First-principles data

SrMoS4 [I41/a]
functional: GGA-PBEsol
remark: doubtful
relative permittivity εr (electronic contribution, averaged over directions): 7.586
static refractive index n(0) averaged over directions: 2.754

NaCu₃CrS₄ [P4̄3m]
functional: r²SCAN
enthalpy of formation: -0.64 eV atom⁻¹

CsCd₄SnAs₂ [P4/mmm]
functional: r²SCAN
enthalpy of formation: -0.27 eV atom⁻¹

SrCuAs₂ [P4/nmm]
functional: GGA-PBE
calculated density: 5.66 g/cc
E_hull (compound itself excluded from the hull): 62 meV/atom
atomisation energy per atom: 3.33 eV atom⁻¹
total DOS at the Fermi energy: 0.61 per eV per atom

D022 VPt3 [I4/mmm]
functional: LDA
volume per atom: 14.2 Å³/atom
observed: volume 14.36 Å³/atom (diffraction)

L12 Ni₃Ge, constrained to the Ni₃Si lattice
functional: WC
remark: doubtful: the average over energy may be far from the value at the Fermi level itself, and can even change the other way
density of states within about 0.2 eV of the Fermi energy: 0.543 states/eV per atom
mean carrier speed at the Fermi energy: 1.528 10⁵ m/s

Pd2CuZn [Fm-3m]
functional: r²SCAN
volume per atom: 13.5 Å³/atom

wurtzite MgTe, biaxially strained by +1.5% in the (0001) plane
functional: optB88-vdW
mh* (harmonic average over directions): 0.406 m_0
E(ε) − E(0): 3.024 meV/atom
average in-plane stress (tensile positive): 0.922 GPa

CsCl-type AuZn, pressure: 10 GPa
functional: GGA-PBEsol
volume per atom: 14.4 Å³/atom
observed: AuZn (Pm-3m) at ambient pressure: volume 16.23 Å³/atom (diffraction)

T2-MgAl₂C₂, pressure: 4 GPa
functional: GGA-PBE
average electron effective mass: 0.36 m_0

Mg2PtP [P63/mmc]
functional: GGA-PBEsol
calculated density: 6.80 g/cc
total DOS at the Fermi energy: 0.41 per eV per atom

MnCrO2(OH)2 [Pc]
functional: r2SCAN+U
net magnetic moment μ: 0.00 μ_B/atom

AuLi [P6₃/mmc]
functional: GGA-PBE
min. optical phonon freq. at Γ (imag. as negative): 76.47 1/cm

WMo₂ReSe₈ [Imm2], P substitutional on Se (site 3 of 4), doped with 12.5% phosphorus
functional: PBE+D3(BJ)
remark: doubtful: the average over energy may be far from the value at the Fermi level itself, and can even change the other way
density of states within about 0.4 eV of the Fermi energy: 0.304 states/eV per atom

SrPd₃P [P4/nmm]
functional: r²SCAN
calculated density: 7.82 g/cc
atomisation energy per atom: 4.34 eV atom⁻¹
total DOS at the Fermi energy: 0.46 per eV per atom

LaBi₂SbO₆ [P2₁]
functional: r²SCAN
calculated density: 7.08 g/cc
E_hull (compound itself excluded from the hull): 57 meV/atom
atomisation energy per atom: 4.74 eV atom⁻¹

Li₅ZnSnSb [R3m]
functional: r2SCAN+rVV10
calculated density: 4.15 g/cc
E_hull (compound itself excluded from the hull): 17 meV/atom
atomisation energy per atom: 2.53 eV atom⁻¹

Lu₃GeO₅N [Cmc2₁]
functional: GGA-PBE
volume per atom: 13.0 Å³/atom

Li₂CoAlS₄ [P2/c]
functional: r²SCAN
calculated density: 3.14 g/cc
E_hull (compound itself excluded from the hull): 56 meV/atom
atomisation energy per atom: 4.04 eV atom⁻¹

Cs₂CuO₂ [Ibam]
functional: r2SCAN+rVV10
remark: the magnetic order is undecided
maximum local moment m_max: 0.58 Bohr magnetons
saturation magnetic polarisation Js: 0.11 T
FM stabilisation energy against the most favourable competing order: 0.0 meV per magnetic atom

Rh3Pb2S2 [R-3m]
functional: r²SCAN
vF (rms): 3.34 10⁵ m/s
middle plasma frequency divided by the lowest: 1.1

TaV₂ Laves phase [Fd3̄m]
functional: WC
density of states within about 0.2 eV of the Fermi energy: 1.314 states/eV per atom

BaSi₂O₂N₂ [Pbcn]
functional: r2SCAN+rVV10
calculated density: 4.59 g/cc
E_hull (compound itself excluded from the hull): -8 meV/atom
atomisation energy per atom: 6.23 eV atom⁻¹

Ca₂InN [Cmcm]
functional: r2SCAN, from the Fermi surface
mean plasma energy ħω_p: 2.79 eV